Computed values

compound & symmetry & system & theory & remark & result & experiment \\
\hline
LiOH & P4/nmm & - & r2SCAN+rVV10 shifted to the HSE06 gap & - & ordinary refractive index at 589 nm 1.48; refractive index n in the crystallographic c direction at λ = 589 nm 1.49 & refractive index = 1.464 (at 589 nm, in the basal plane), refractive index = 1.452 (at 589 nm, along c) \\
LaIrSi3 & I4mm & neutral Si vacancy, site 2a at 0 0 0.59, Si-rich & r²SCAN & - & formation energy E$_f$ 1.83 eV & - \\
As$_2$Ge$_2$Te$_5$ & P$\bar{3}$m1, No. 164 & free holes & r2SCAN with spin–orbit coupling & The undoped crystal's own electrons and holes change the coefficient by 10 μV/K or more up to 10¹⁸ per cm³ at 300 K, up to 10¹⁹ at 600 K and up to 10²⁰ at 900 K, and the second set's often at heavier doping and lower temperature too. Those values hang on the gap, and on giving electrons and holes the same relaxation time. r2SCAN usually makes a gap too narrow. HSE06 gives these bands a gap of 0.37 eV & absolute Seebeck coefficient S(T = 600 K) at doping level N = 1e+18 cm⁻³ 47 uV/K; absolute Seebeck coefficient S(T = 600 K) at doping level N = 1e+19 cm⁻³ 176 uV/K; absolute Seebeck coefficient S(T = 600 K) at doping level N = 1e+20 cm⁻³ 228 uV/K; absolute Seebeck coefficient S(T = 600 K) at doping level N = 1e+21 cm⁻³ 73 uV/K & - \\
MnRh$_2$Zr & Fm$\bar{3}$m, No. 225 & - & r²SCAN & - & enthalpy of formation -0.77 eV/atom & - \\
amorphous Ge37Te63 & - & - & r2SCAN+rVV10 & a learned potential made the glass; this method failed its lab check; its conductivities tend to be low & κ$_{AF}$(600 K) 0.142 W/mK & - \\
HfO$_8$P$_2$Sr & C2/c, No. 15 & - & r²SCAN & - & volume 13.9 Å^3/atom & - \\
CdCu$_2$GeS$_3$Se & Cm, No. 8 & free holes & r2SCAN with spin–orbit coupling & The undoped crystal's own electrons and holes change the coefficient by 10 μV/K or more up to 10¹⁸ per cm³ at 600 K and up to 10¹⁹ at 900 K, and the second set's often at heavier doping and lower temperature too. Those values, of which some even have their sign reversed, hang on the gap, and on giving electrons and holes the same relaxation time. r2SCAN usually makes a gap too narrow. HSE06 gives these bands a gap of 1.40 eV & absolute Seebeck coefficient S(T = 300 K) at doping level N = 1e+18 cm⁻³ 601 uV/K; absolute Seebeck coefficient S(T = 300 K) at doping level N = 1e+19 cm⁻³ 404 uV/K; absolute Seebeck coefficient S(T = 300 K) at doping level N = 1e+20 cm⁻³ 217 uV/K; absolute Seebeck coefficient S(T = 300 K) at doping level N = 1e+21 cm⁻³ 75 uV/K & - \\
Se$_2$Sr & I4/mcm, No. 140 & - & r2SCAN+rVV10 and r2SCAN & - & electron polaron coupling constant α 1.26; electron polaron binding energy 28 meV; conduction-band polaron mass 0.57 m₀; Fröhlich coupling constant α for holes 1.23; stabilisation energy of the hole polaron 27 meV; polaron-renormalized hole effective mass 0.58 m₀ & - \\
Al$_4$FeRh$_5$ & P4/mmm, No. 123 & - & r²SCAN & - & principal component of the electric field gradient at the iron site 0.25 ×10²¹ V/m²; EFG asymmetry parameter η at the Fe site 0.00 & - \\
Sc4IrGa3 & P4/mmm & - & r²SCAN & - & perceptual lightness L* 80; redness (a*) 0.00; CIELAB b* 1; CIELAB chroma C* 1 & - \\
InSbSn$_3$ (10$\bar{1}$7) surface & R$\bar{3}$m, No. 166 & - & r2SCAN+rVV10 & - & E$_{surf}$ 0.69 J m-2 & - \\
Bi$_{14}$Mo$_5$O$_{36}$ & C2, No. 5 & Mo antisite on the Bi site, Wyckoff position 4c at (0.24, 0.0, 0.81) & r2SCAN with HSE06 band edges & further charges may be stable & ZPL for capture of a valence-band hole (initial charge state +2) 2.40 eV; structural relaxation energy after a defect of charge +2 captures a hole 0.69 eV; average phonon energy for hole capture in charge state +2 76 meV; crossing-point barrier for nonradiative multiphonon hole capture by the center in charge state +2 1.05 eV; emission peak energy for radiative hole capture in charge state +2 1.71 eV; emission bandwidth at 300 K for hole capture by a center of charge +2 0.57 eV & - \\
Pt$_2$YZn & Pnma, No. 62 & - & r²SCAN & - & spectral reflectance R(λ) at 450 nm 55 %; spectral reflectance R(λ) at 550 nm 54 %; spectral reflectance R(λ) at 633 nm 51 %; spectral reflectance R(λ) at 650 nm 51 % & - \\
AlPtTh & P$\bar{6}$2m, No. 189 & - & r²SCAN & - & bare intraband plasma frequency ħω_p 2.77 eV; lowest of the three principal unscreened plasma energies 2.35 eV; position of the lowest plasmon resonance 15.22 eV; plasmonic quality factor −ε$_1$/ε$_2$ at 633 nm 0.01; total solar absorptance of an opaque surface 43 %; visible light transmission (VLT) through a 10 nm film 21 % & - \\
sodium hexafluoroaluminate & P2$_1$/c, No. 14 & absolute temperature 300 K & r²SCAN & - & median mean free path of heat-carrying phonons 11 nm; median speed of heat-carrying phonons 2.9 km s⁻¹; median lifetime of heat-carrying phonons 2.9 ps & - \\
BaSrCa2O2S2 & P3m1 & - & r²SCAN & without LO-TO splitting & highest optical phonon frequency at Γ 556 cm⁻¹ & - \\
In$_2$O$_9$Sc$_4$ & P$\bar{3}$c1, No. 165 & - & r²SCAN & - & elastic modulus c$_{11}$ 314 GPa; elastic modulus c$_{12}$ 159 GPa; elastic modulus c$_{13}$ 121 GPa; elastic modulus c$_{33}$ 255 GPa; elastic modulus c$_{44}$ 80.6 GPa; elastic modulus c$_{14}$ 8.9 GPa & - \\
Al$_3$Si$_6$Y$_5$Zr & Cmmm, No. 65 & - & r²SCAN & - & bulk elastic modulus 99 GPa & - \\
CdS$_4$Sn$_3$ & R$\bar{3}$m, No. 166 & constrained to the CdSn$_3$Se$_4$ lattice & HSE06 & - & calculated direct gap E$_g$,dir 0.608 eV & - \\
orthorhombic silicon diphosphide & Pbam, No. 55 & - & HSE06 & - & calculated minimum direct energy gap 1.87 eV; calculated fundamental gap including spin–orbit effects 1.87 eV & optical gap = 1.89 eV (300 K, optical absorption) \\
SbSe$_4$V & C2/m, No. 12 & - & r²SCAN & - & antiferromagnetic ordering temperature 132 K; mean-field ordering temperature 254 K; Weiss constant θ -174 K; magnon bandwidth 93 meV; highest magnon speed 66 km s⁻¹ & - \\
FeGe$_3$Mn$_2$ & Cmmm, No. 65 & - & r²SCAN & - & G 83.1 GPa; Young's modulus E 205 GPa; Poisson's ratio 0.23; ρ$_{calc}$ 7.14 g/cm3; B 128 GPa; elastic anisotropy index Aᵁ 0.26 & - \\
Br$_6$Na$_2$SnTl & R3, No. 146 & - & r2SCAN+rVV10 & - & net magnetization 0.00 μB per atom & - \\
single-layer Bi$_2$Te$_3$ contacted by 1T-TaS$_2$ & - & - & r2SCAN+rVV10 & - & ideal work of separation (unrelaxed) 0.276 J m-2; equilibrium interlayer distance d$_{eq}$ 3.32 Å; contact work function 5.21 eV & - \\
F$_2$OSeTb$_2$ & P6$_3$/m, No. 176 & - & r²SCAN & - & effective mass of electrons in the (001) plane 4.3 m₀; electron effective mass along c 1.1 m₀ & - \\
CeZnB5O10 & P21/c & - & r2SCAN+U & - & site-projected magnetic moment of Ce 0.94 μB & - \\
Cr$_3$N$_2$ & R$\bar{3}$m, No. 166 & uniaxially strained by -0.8% along [1$\bar{1}$00] & MACE-MPA-0 (machine-learned potential) & - & frequency of the lowest Γ-point optical mode (negative values denote imaginary frequencies) 142.7 cm⁻¹ & - \\
beryllium sulfate & R32, No. 155 & - & r2SCAN+rVV10 & - & ρ$_{calc}$ 1.95 g/cm3; decomposition energy (negative if stable) 56 meV per atom; cohesive energy (E$_{coh}$) 5.02 eV/atom & BeSO4 (I-4): density = 2.43 g/cm³ \\
Ta4BC & P2/m & - & r²SCAN & - & imaginary dielectric function ε$_2$ (interband only) at 0.5 eV 18; imaginary dielectric function ε$_2$ (interband only) at 0.75 eV 28; imaginary dielectric function ε$_2$ (interband only) at 1 eV 27; imaginary dielectric function ε$_2$ (interband only) at 1.25 eV 26; imaginary dielectric function ε$_2$ (interband only) at 1.5 eV 22; imaginary dielectric function ε$_2$ (interband only) at 2 eV 20 & - \\
Ba$_2$Li$_3$S$_6$U & C2/m, No. 12 & - & r2SCAN+rVV10 & - & mean Bader atomic volume of lithium 4.1 Å^3; mean Bader atomic volume of barium 27.3 Å^3; mean Bader atomic volume of uranium 18.1 Å^3; mean Bader atomic volume of sulfur 34.8 Å^3 & - \\
C$_2$RuTa$_4$ & Cmcm, No. 63 & 99Ru Mössbauer resonance & r²SCAN & - & δ(Ru) relative to metallic Ru 0.18 mm/s; Ru quadrupole coupling constant 0.66 mm/s; principal component of the electric field gradient at the ruthenium site 8.57 ×10²¹ V/m²; EFG asymmetry parameter η at the Ru site 0.84 & - \\
amorphous GaAsTe (atomic ratio Ga:As:Te = 14:7:79) & - & - & r2SCAN+D3 & a learned potential made the glass & calculated band gap excluding tail states 0.928 eV & - \\